TASK run on molybdenum phosphide MoP2 (C2/m), +1.5% biaxial strain in the (001) plane finished: calculated bandgap energy = 0.00 eV; vs observed: unstrained MoP2 (orthorhombic Cmc21): band gap 0 eV (metallic, no gap)
HISS+SOC run on BiLi2SbS4 (P2/m) finished: calculated bandgap energy = 1.49 eV
HSE06 hybrid DFT run on strontium platinum germanide SrPtGe (P2_13) finished: calculated bandgap energy = 0.00 eV
r²SCAN+U run on Mn2P3O10 (P2_1/m) finished: calculated bandgap energy = 0.10 eV
HSE06 hybrid DFT run on silver plutonium telluride AgPuTe2 (P-42_1m) finished: calculated bandgap energy = 1.22 eV
HSE06 hybrid DFT run on Hg3BeS2Se2 (Fmm2) finished: calculated bandgap energy = 1.04 eV
HSE06 hybrid DFT run on B6NP5 (Pmm2), +3% biaxial strain in the (001) plane finished: calculated bandgap energy = 1.59 eV
DSH run on Ca2SF2 (P-3m1) finished: calculated bandgap energy = 6.17 eV
HLE16 run on PdGeS3 (Cmc2_1), 2D form, 1 layer finished: calculated bandgap energy = 0.94 eV
HSE06 hybrid DFT run on RaGdAgTe3 (Cmcm) finished: calculated bandgap energy = 1.40 eV
HSE06 hybrid DFT run on RbK2ScCl6 (R-3) finished: calculated bandgap energy = 5.86 eV
LC-ωPBE run on Al5N3O3 (Pmm2) finished: calculated bandgap energy = 10.53 eV
HSE06 hybrid DFT run on lead tin magnesium telluride Pb3SnMgTe5 (R3m) finished: calculated bandgap energy = 0.77 eV
HSE06 hybrid DFT run on Sc2Te2.25S0.75 (Fddd), random alloy finished: calculated bandgap energy = 0.78 eV
HSE06 hybrid DFT run on silver nickel vanadium selenide Ag2NiVSe4 (P-42m) finished: calculated bandgap energy = 1.38 eV
r2SCAN meta-GGA run on Co-Sn compound CoSn3 (I4_1/acd) finished: calculated bandgap energy = 0.00 eV; vs observed: CoSn3 (phase not stated): band gap 0 eV (metallic, no gap)
HSE06 hybrid DFT run on indium tin iodide InSnI3 (C2/m) finished: calculated bandgap energy = 2.09 eV
r2SCAN meta-GGA run on Er-Mn compound ErMn12 (I-4m2) (remark: 4f levels left out) finished: calculated bandgap energy = 0.00 eV
r2SCAN meta-GGA run on ordered BaAgP0.5As0.5 (Amm2) finished: calculated bandgap energy = 0.46 eV
HSE06 hybrid DFT run on Ta-Nb-Mo compound TaNb2Mo3 (P4/mmm) finished: calculated bandgap energy = 0.00 eV
HSE06 hybrid DFT run on cesium lithium cadmium bromide Cs2LiCdBr5 (Cmc2_1) finished: calculated bandgap energy = 4.13 eV
HSE06 hybrid DFT run on thallium chromium uranium telluride Tl3Cr2UTe6 (C2/m) finished: calculated bandgap energy = 0.00 eV
HSE06 hybrid DFT run on potassium thulium uranium sulfide K3Tm3US8 (R-3m) (remark: 4f levels left out) finished: calculated bandgap energy = 2.76 eV
GW (G0W0@r²SCAN) run on Ca3In2O6 (I4/mmm), at 6 GPa finished: calculated bandgap energy = 2.57 eV